Simulation summary

crystal & space group & system & lab value & method & result \\
\hline
Ti2CoCu & P4mm & - & - & PBEsol+DMFT & Sommerfeld coefficient γ 16.724 mJ/(mol K²) \\
ScW2C3 & P63/mmc & - & - & r2SCAN, harmonic & upper-to-lower edge frequency ratio of the lowest phonon band gap (r2SCAN, 1 if no gap) 1.23; E_ZPE (r2SCAN) 76.9 meV per atom; r²SCAN-calculated S_vib at 298 K 97.2 J/(mol K) \\
MgPdF6 & R-3 & - & - & r2SCAN & S_vib at 50 K 10.4 J/(mol K); S_vib at 100 K 41.6 J/(mol K); S_vib at 200 K 110.4 J/(mol K); S_vib at 298 K 168.0 J/(mol K); S_vib at 600 K 291.2 J/(mol K); S_vib at 1000 K 388.8 J/(mol K) \\
NbMoSe2Te2 & P3m1 & - & - & PBEsol+DMFT & Sommerfeld coefficient γ 11.478 mJ/(mol K²) \\
MgAu3Al & Pmmm & - & - & r2SCAN & E above hull 57 meV per atom; cohesion energy 3.52 eV per atom; N(EF) 0.27 per eV per atom; γ_band 3.10 mJ/(mol K²); crystal density 11.78 g/cm3; spin-orbit-corrected formation energy per atom -0.420 eV per atom \\
Co2Ag3Cu3 & Amm2 & +4.5% shear strain between [010] and [001] & - & PBEsol+DMFT & Sommerfeld coefficient γ 107.92 mJ/(mol K²) \\
Sr2PtAgN & P4/mmm & - & - & r2SCAN & E above hull 75 meV per atom; cohesion energy 3.97 eV per atom; N(EF) 0.33 per eV per atom; γ_band 3.95 mJ/(mol K²); crystal density 7.23 g/cm3; spin-orbit-corrected formation energy per atom -0.576 eV per atom \\
FeCo7 & Fm-3m & - & - & r2SCAN & E above hull 43 meV per atom; cohesion energy 4.73 eV per atom; N(EF) 0.60 per eV per atom; γ_band 11.28 mJ/(mol K²); crystal density 8.87 g/cm3 \\
Co5Pt4Ni & P3m1 & - & - & PBEsol+DMFT & Sommerfeld coefficient γ 226.5 mJ/(mol K²) \\
LuFeB4 & Pbam & - & - & r2SCAN+DMFT at 600 K with a fixed double counting & share of the density of states projected onto magnetic ions at the poorer gap edge in dynamical mean-field theory (0 if there is no gap or a wide band sets it) 0.00 %; electronic heat capacity coefficient by DMFT 4.08 mJ/(mol K²) \\
Sr2Pd5P2 & P4/mmm & - & - & r2SCAN & E above hull 140 meV per atom; cohesion energy 4.19 eV per atom; N(EF) 0.36 per eV per atom; γ_band 7.56 mJ/(mol K²); crystal density 7.91 g/cm3 \\
NiAs-type palladium monotelluride (PdTe) & - & +3.38% [1-100]/[0001] shear strain & PdTe (P63/mmc): Sommerfeld coefficient = 6.3 mJ/(mol K²) (below 10 K, from the heat capacity, on a polycrystal) & PBEsol+DMFT & Sommerfeld coefficient γ 2.356 mJ/(mol K²) \\